HSE06 run on PtSnBr4Cl2 [P1] finished: calculated band gap = 1.88 eV
r2SCAN+U run on O4PbV [I41/a] finished: calculated band gap = 0.00 eV
HSE06@PBE run on LiBeP [P4/nmm], (100) surface, 5.4 Å film finished: calculated band gap = 1.48 eV
HSE06 run on AgPt2Rb3 [Ibam] finished: calculated band gap = 1.63 eV
HSE06@PBE run on HfO6Zr2 [P-3m1], pressurized to 2 GPa finished: calculated band gap = 5.42 eV
HSE06 run on half-Heusler LuPtSb finished: calculated band gap = 0.42 eV
PBE0@PBE run on CdHg2S6Zn3 [Cm] finished: calculated band gap = 2.36 eV
HSE06 run on Mg6N2PSb [Imm2] finished: calculated band gap = 2.00 eV
r2SCAN run on AlO4P [P21] finished: calculated band gap = 6.29 eV; vs lab value: AlO4P (phase not stated): optical gap = 8.1 eV
LDA (VWN) run on collapsed tetragonal As2CaFe2 finished: calculated band gap = 0.00 eV
HSE06 run on Cu4S4Ti [I-42m] finished: calculated band gap = 2.39 eV
PBEsol run on fluorite CdF2, ε_biax = +0.75% in the (001) plane finished: calculated band gap = 2.88 eV; vs lab value: unstrained CdF2 (Fm-3m): band gap = 7.8 eV (an indirect gap, at an unstated temperature)
HSE06 run on Hf2TiS6 [P-31m] finished: calculated band gap = 1.39 eV
PBE run on Gd2Ge2In [P4/mbm] finished: calculated band gap = 0.00 eV
HSEsol run on Cd3KLiS4 [R3m] finished: calculated band gap = 2.25 eV
HSE06 run on cubic BaCl2 [Fm-3m] finished: calculated band gap = 6.83 eV
r2SCAN run on B2LaN3 [Cm] finished: calculated band gap = 1.95 eV
r2SCAN+rVV10 run on Na2P2Pd [P4/mbm] finished: calculated band gap = 0.00 eV
r2SCAN+rVV10 run on PtSnZn [F-43m] finished: calculated band gap = 0.00 eV
rev-vdW-DF2 run on B1 BaSe, [111] axis strained by -3%, remaining dimensions unchanged finished: calculated band gap = 1.93 eV; vs lab value: unstrained BaSe (Fm-3m): band gap = 3.58 eV
GFN1-xTB (tight binding) run on 2H-Se2W [P63/mmc], ε_biax = +0.8% in the (0001) plane finished: calculated band gap = 1.35 eV; vs lab value: unstrained Se2W (2H, P63/mmc): band gap = 1.2 eV
r2SCANh run on F10TlY3 [Fm-3m] finished: calculated band gap = 7.17 eV
HSE06 run on Cl6SiTl2 [Fm-3m] finished: calculated band gap = 3.87 eV
SCAN run on NbMoC2 [Pmm2], -0.5% biaxial strain in the (001) plane finished: calculated band gap = 0.00 eV
r2SCAN run on Ta2Os [I4/mcm] finished: calculated band gap = 0.00 eV
PBEsol run on CaTaO3(OH) [P21] finished: calculated band gap = 3.01 eV
r2SCANh run on SrFeO4 [I41/amd] finished: calculated band gap = 2.75 eV
LDA run on wurtzite ZnSe [P63mc] finished: calculated band gap = 1.33 eV; vs lab value: band gap = 2.83 eV (wurtzite)
HSE06 run on Ca3MgO8Si2 [C2/c] finished: calculated band gap = 6.73 eV
r2SCAN+rVV10 run on F2O4Pb2S [C2/c] finished: calculated band gap = 4.21 eV
HSE06 run on Cs3I9Sn2 [R3m] finished: calculated band gap = 0.00 eV
HSE06 run on ClF7O2 [C2] finished: calculated band gap = 5.24 eV